* PSbSnZn (Cc, #9): GGA-PBEsol formation energy from the elements -0.1 eV per atom
* PtSe2 (P-3m1, #164): MS2 formation energy from the elements -0.4 eV per atom
* CsCl-type PdSc: r2SCAN meta-GGA formation energy from the elements -0.9 eV per atom [observed: formation enthalpy -178 kJ/mol, or -0.925 eV per atom (by direct synthesis calorimetry)]
* LaMgPd2 (R-3m, #166): HSE06 hybrid DFT (remark: doubtful: it includes the strain energy of another functional's geometry) formation energy from the elements -0.9 eV per atom
* ZrMnRh2 (Fm-3m): r2SCAN meta-GGA formation energy from the elements -0.8 eV per atom
* Ra3BaO4 (Cmmm): GGA-PBEsol formation energy from the elements -2.4 eV per atom
* alpha-GeMn2O4: r2SCAN+U formation energy from the elements -2.0 eV per atom
* Au4Ag5In (C2/m): r2SCAN meta-GGA formation energy from the elements -0.1 eV per atom
* Al16Ga7In8O48Rh (P2, #3): HSE06 hybrid DFT formation energy from the elements -2.3 eV per atom
* Mo4Ta2W3 (P-3m1, #164): SG4 (remark: doubtful: it includes the strain energy of another functional's geometry) formation energy from the elements -0.1 eV per atom
* SrIn2Ga2 (I4/mmm): r2SCAN meta-GGA formation energy from the elements -0.4 eV per atom
* FeCdSi5 (Ama2): DFT-LDA (remark: doubtful: it includes the strain energy of another functional's geometry) formation energy from the elements 0.1 eV per atom
* Au4CaSn (F-43m, #216): MS0 (remark: doubtful: it includes the strain energy of another functional's geometry) formation energy from the elements -0.5 eV per atom
* Zr4CoGe3 (Pm): r2SCAN meta-GGA formation energy from the elements -0.7 eV per atom
* Cl6KSn2Tl (C2/c, #15): r2SCAN+rVV10 formation energy from the elements -1.4 eV per atom
* Ga3NiSc6 (P2_1/m, #11): r2SCAN meta-GGA formation energy from the elements -0.5 eV per atom